compound; symmetry; system; method; volume [Å³/atom]; experimental value
Heusler Co2FeGa; -; -; r2SCAN meta-GGA; 11.4; volume 11.80 Å³/atom (diffraction)
Lu2Au2In; P4/mbm; -; r2SCAN meta-GGA; 22.1; -
Ga3N2Sb; Cm; -; DFT (PBEsol); 16.0; -
VRhZn; P4/nmm; -2% biaxial strain in the (001) plane; optB88-vdW; 13.6; -
body-centered cubic La; -; -; PET-OMat-S (machine-learned potential); 38.5; La (Fm-3m): volume 37.30 Å³/atom (diffraction)
Sc5AuIn4; P4/mmm; -; r2SCAN meta-GGA; 21.8; -
CsRbPtCl4Br2; I-4m2; -; r2SCAN meta-GGA; 30.8; -
TaNi6Ga; P4/mmm; -; MACE-MPA-0 (machine-learned potential); 11.9; -
C32H34B2N4O4; P-1; -; r2SCAN+rVV10; 9.0; -
K2GaBC2; C2/m; -; DFT (PBEsol); 14.4; -
ScGa3N4; P3m1; -; r2SCAN meta-GGA; 11.4; -
AgBC4PN3; R3m; -1.2% uniaxial strain along [11-20]; r2SCAN meta-GGA; 20.2; -
K3Fe2Co4As6; C2/m; -; r2SCAN meta-GGA; 20.4; -
V2B3; Cmcm; +2% biaxial strain in the (001) plane; r2SCAN meta-GGA; 8.5; unstrained V2B3 (Cmcm): volume 8.41 Å³/atom (diffraction)
ScGaN2; R3m; -; PET-OMat-S (machine-learned potential); 13.2; -
MnV2O4; Fd-3m; -; HSEsol; 10.7; volume 11.04 Å³/atom (diffraction)
SiGeS3Se; P1; -; r2SCAN+D3(BJ); 26.1; -
Y2PdCdAl4; Amm2; -; r2SCAN meta-GGA; 19.7; -
La2ON; R-3m; -; r2SCAN meta-GGA; 17.8; -
CuNb13O33; C2/m; +1.5% biaxial strain in the (100) plane; DFT (PBEsol); 14.3; unstrained CuNb13O33 (C2/m): volume 14.04 Å³/atom (294 K, diffraction)
YHO; P21/c; -; PBE0; 13.8; -
Ta2O5; Pmmn; -; BEEF-vdW; 14.3; Ta2O5 (Pmmm): volume 12.73 Å³/atom (diffraction)
HfRuCoAl; F-43m; -; DFT-LDA; 13.7; -
YAsSb; P4/nmm; -; r2SCAN meta-GGA; 25.2; -
Sr3PoSe2; P-3m1; -; r2SCAN+rVV10; 33.2; -
Ac2Zn2Te; R-3m; -; r2SCAN+rVV10; 30.2; -
SrScSn; P4/nmm; -; r2SCAN meta-GGA; 31.4; -
YGeS; P4/nmm; -; MACE-MPA-0 (machine-learned potential); 20.9; -
TiTaGe; P-62m; -; optPBE-vdW; 16.6; -
HfFePt2; P4/mmm; -; r2SCAN meta-GGA; 15.4; -
Y3TiO6; R3; -; HSE06 hybrid DFT; 13.3; -
Ra3MnPaS6; R-3c; -; r2SCAN+rVV10; 27.6; -